First-principles data

1. HB3O5 (P21): a learned potential, on a structure that the potential relaxed and DFT didn't MLIP-relaxed volume (no DFT relaxation) 6.99 Å³/atom, MLIP formation energy (MLIP-relaxed structure, no DFT relaxation) -2.404 eV per atom, MLP-predicted formation energy with respect to competing phases for a structure relaxed by the MLP only, without DFT 32 meV per atom
2. orthorhombic Ba2SiO4 (Pnma), (100) surface, ending in Ba over 3 O, Si and BaO, from the bulk band edges: DFT (r2SCAN) surface IP 5.31 eV
3. C38H22 (P21/c): rVV10 (remark: doubtful: the cell isn't fully relaxed) electron effective mass 2.97 m_0
4. K6HBr5 (C2/m): hybrid DFT (HSE06) calculated smallest direct gap 4.95 eV, calculated band gap including spin-orbit coupling 4.81 eV
5. ScInS2 (R3m): DFT (r2SCAN) G-modulus 25.1 GPa, E 63.4 GPa, Poisson's ratio ν 0.26, calculated density 4.09 g/cm³, bulk modulus 44.3 GPa, universal anisotropic index 0.68
6. β-NaOH·4H2O: hybrid DFT (HSE06) calculated smallest direct gap 6.52 eV, calculated band gap including spin-orbit coupling 6.52 eV
7. amorphous Hf53La38Zr9 oxide: r2SCAN with HSE06's shift (remark: a learned potential made the glass) calculated Tauc band gap 5.46 eV, n at 633 nm 2.079
8. cubic LaH3: r2SCAN + spin-orbit coupling (remark: The undoped crystal's own electrons and holes change the coefficient by 10 μV/K or more up to 10¹⁸ per cm³ at 300 K, up to 10¹⁹ at 600 K and up to 10²⁰ at 900 K, and the second set's often at heavier doping and lower temperature too. Those values hang on the gap, and on giving electrons and holes the same relaxation time. r2SCAN usually makes a gap too narrow. HSE06 gives these bands a gap of 0.21 eV) S (undoped, 300 K) 39 μV K⁻¹, S (undoped, 600 K) 19 μV K⁻¹, S (undoped, 900 K) 6 μV K⁻¹
9. CsUTiSe5 (Pmma): r2SCAN+rVV10 unscreened plasma frequency 2.61 eV, root-mean-square Fermi velocity 4.54 ×10⁵ m/s, ρ·λ 49.9 ×10⁻¹⁶ Ω m², minimum plasma frequency 0.24 eV, largest principal plasma frequency 4.40 eV, ρλ product along the best axis 21.2 ×10⁻¹⁶ Ω m²
10. glassy Si0.86Ca0.08B0.06OxNy (N/(N+O) = 0.35): r2SCAN+rVV10 (remark: a learned potential made the glass) mass density (ρ) 2.614 g/cm³, E 115.759 GPa, average coordination number of the cations 4.095, average bond distance 1.753 Å, formation energy E_f -2.222 eV per atom
11. PdSnS3 (Pbam): r2SCAN+rVV10 net magnetic moment μ 0.00 Bohr magnetons per atom
12. Y3Ni8Pt (R3m): DFT (r2SCAN) DOS(E_F) (with SOC) 0.67 per eV per atom, atomisation energy per atom including spin-orbit effects 4.89 eV per atom
13. MgTe2 (I4/mcm): DFT (PBEsol) volume per atom 26.8 Å³/atom; vs lab value: MgTe2 (Pa-3): volume = 28.89 Å³/atom (diffraction)
14. AuAsOS (P21), point defect F_{O}, site 2a: 0.08 -0.08 0.47: hybrid DFT (HSE06) (+/0) CTL above the VBM 1.47 eV, donor ionization energy (+/0) 1.39 eV, acceptor ionization energy (0/-) 1.58 eV, (0/-) CTL below the CBM 1.29 eV
15. Ba4As3 (I-43d): r2SCAN+rVV10 B_0 35 GPa
16. Y2Pd2In (P4/mbm), constrained to the Np2Pd2In lattice: DFT (r2SCAN) density of states N(E) averaged over approximately E_F ± 0.2 eV 0.548 states/eV per atom